Computed values

BaYMn4P4 (P4/mmm), at 3 GPa | r2SCAN | net magnetic moment μ 0.79 μB/atom
Ta3MoFe2 (No. 123) | r2SCAN | imaginary part of the dielectric constant due to interband transitions at 0.5 eV 85 | imaginary part of the dielectric constant due to interband transitions at 0.75 eV 56 | imaginary part of the dielectric constant due to interband transitions at 1 eV 36 | imaginary part of the dielectric constant due to interband transitions at 1.25 eV 32 | imaginary part of the dielectric constant due to interband transitions at 1.5 eV 34 | imaginary part of the dielectric constant due to interband transitions at 2 eV 33
CoRhSe4 (No. 10) | r2SCAN+rVV10 | bare plasma frequency ωpl 4.09 eV | root-mean-square Fermi velocity 4.19 ×10⁵ m/s | interconnect figure of merit ρλ 13.3 ×10⁻¹⁶ Ω m² | minimum plasma frequency 3.23 eV | maximum plasma frequency 4.60 eV | resistivity × MFP along the best axis 10.8 ×10⁻¹⁶ Ω m²
Y2Ga2Sn (P4/mbm) | r2SCAN | density of states at the Fermi level 0.32 per eV per atom
AgMg2InSe4 (Pmn21) | HSE06 | calculated Eg 2.23 eV
TiNi2Ru (P4/mmm) | r2SCAN | unscreened Drude plasma energy 4.54 eV | minimum principal-axis bare plasma energy ħω_p,min 4.38 eV | lowest plasmon energy 11.85 eV | solar absorptance αs (opaque) 36 % | VLT (10 nm film) 9 % | hyperbolic bandwidth 0.00 eV
CuInSeS (I212121) | HSE06 | calculated lowest direct bandgap 0.98 eV [measured: CuInSeS (alloy, I-42d): band gap = 1.2 eV]
vertical ZrSSe/MoSTe heterostructure of monolayers | r2SCAN+rVV10 (remark: unreliable, as it has next to no gap) | interfacial binding energy (Eb) 16.5 meV/Å² | interlayer distance 3.68 Å | interfacial dipole 0.570 eV
BaPa(PO4)2 (No. 15) | r2SCAN | avg. Bader vol. (Ba) 24.2 Å³ | avg. Bader vol. (Pa) 16.4 Å³ | avg. Bader vol. (P) 2.7 Å³ | avg. Bader vol. (O) 14.3 Å³
CrCoIr3 (No. 2) | r2SCAN | Cr 3d contribution to N(EF) in states per eV per Cr atom 0.68 | Co 3d contribution to N(EF) in states per eV per Co atom 0.79 | Ir 5d contribution to N(EF) in states per eV per Ir atom 0.60
tetragonal TiAl3(101)/cubic Cu(110) junction, lattice match 3 | r2SCAN+rVV10 | work per unit area to separate the interface into two free surfaces 3.71 J/m^2 | shortest nearest-neighbour distance across the interface 2.29 Å | contact potential -0.0864 eV
(11-22) Ni2In-type CaF2 surface | r2SCAN+rVV10 (remark: perhaps lowered by a distortion) | surface energy 0.42 J/m^2 [measured: CaF2 (phase not stated): surface energy = 0.45 J/m² (78 K)]
Ge2TeS2 (No. 9) | r2SCAN+rVV10 | vibrational free energy at 50 K 31 meV/atom | vibrational free energy at 100 K 25 meV/atom | vibrational free energy at 200 K 2 meV/atom | vibrational free energy at 298 K -32 meV/atom | vibrational free energy at 600 K -178 meV/atom | vibrational free energy at 1000 K -431 meV/atom
Ti3NiIr2Ga2Al (No. 38) | r2SCAN | modulus of rigidity 95.9 GPa | Young's modulus E 246 GPa | Poisson's ratio (μ) 0.28 | density 9.53 g/cm3 | inverse volume compressibility 186 GPa | universal elastic anisotropy index 0.06
PdSeO3 (No. 12), electron carriers | HSE06 with spin–orbit coupling | Seebeck coefficient α for a doping density of 1e+18/cm³ at 900 K -679 μV K⁻¹ | Seebeck coefficient α for a doping density of 1e+19/cm³ at 900 K -481 μV K⁻¹ | Seebeck coefficient α for a doping density of 1e+20/cm³ at 900 K -284 μV K⁻¹ | Seebeck coefficient α for a doping density of 1e+21/cm³ at 900 K -101 μV K⁻¹
Li2AlRhO4 (No. 10) | SevenNet-0 (machine-learned potential) | bulk modulus B0 120 GPa
cubic Mo3Ga(111)/cubic PoO2(111) junction | r2SCAN+rVV10 (remark: this method failed a lab check: work of separation) | work per unit area to separate the interface into two free surfaces 2.90 J/m^2
Cm ScAl3N4(010) on monolayer MoS2 | r2SCAN+rVV10 (remark: an idealized interface; this method failed its lab check) | clamped-ion inverse interface capacitance 3.8 m²/F | additional equivalent oxide thickness (EOT) with clamped ions 1.3 Å
In2Ga2PSbAsN (Pm) | PET-OMat-S (machine-learned potential) | ΔEf -0.06 eV atom⁻¹
(100) Mg2CuInS4 surface (No. 121), film thickness 8.4 Å | HSEsol | valence band maximum below the vacuum level 5.83 eV
orthorhombic Sb2Se3 | r2SCAN+rVV10 | thermal pressure coefficient along the a axis at 300 K 0.87 MPa/K | compressive thermal stress along b per unit temperature rise in a fixed cell at 300 K 1.9 MPa/K | compressive thermal stress along c per unit temperature rise in a fixed cell at 300 K 1.3 MPa/K
HfZr2ScGa4Sb4 (Imm2) | r2SCAN | density of states N(E) averaged over approximately EF ± 0.4 eV 0.547 states/eV per atom | highest phonon frequency at q = 0 for the cell used in the calculation 257.9 cm⁻¹ | mixing enthalpy with respect to I4mm HfSc3Ga4Sb4 and I4mm HfZr3Ga4Sb4 11.17 meV/atom
Ba3Mg (No. 123) | r2SCAN | local magnetic moment on Mg 0.13 μB
anti-bixbyite Mg3N2, N vacancy, Wyck. 8a, frac. coords. 0 0 0 | r2SCAN with HSE06 band edges | unpaired-spin count for q = +3 0.00 | unpaired-spin count for q = +2 1 | unpaired-spin count for q = +1 0.00
half-Heusler NbFeSb | r2SCAN (remark: signs depend on the cell's orientation) | electro-optical coefficient r41 -2.09 pm/V
wurtzite GaN (No. 186), Be–Be complex (Be_Ga–Be_Ga) | HSE06 (remark: shallow levels aren't counted) | lowest stable charge state -2 e
AgMgIrF6 (No. 163) | r2SCAN | V/N 14.1 Å³/atom
Ni7RhPt2 (No. 2) | r2SCAN | net magnetic moment μ 0.67 μB/atom
W3Se2S4 (P-6m2) | r2SCAN+rVV10 | E_hull 20 meV/atom | atomization energy per atom 5.56 eV atom⁻¹ | density 7.93 g/cm3 | ΔHf (incl. SOC) -0.771 eV atom⁻¹
ordered Ca2NCl0.5I0.5 (No. 166), -1.2% isotropic strain within the (11-20) plane | HSE06 | strain perpendicular to the (11-20) plane 0.606 %
LaB3O6 (C2/c), holes | HSE06 with spin–orbit coupling | Seebeck coefficient α for a doping density of 1e+18/cm³ at 900 K 808 μV K⁻¹ | Seebeck coefficient α for a doping density of 1e+19/cm³ at 900 K 610 μV K⁻¹ | Seebeck coefficient α for a doping density of 1e+20/cm³ at 900 K 411 μV K⁻¹ | Seebeck coefficient α for a doping density of 1e+21/cm³ at 900 K 211 μV K⁻¹
MnRu2Bi (Fm-3m), on the lattice of MnRu2Sb | PBEsol | lowest q = 0 optical phonon frequency ν_opt (minus sign if imaginary) 189.3 cm⁻¹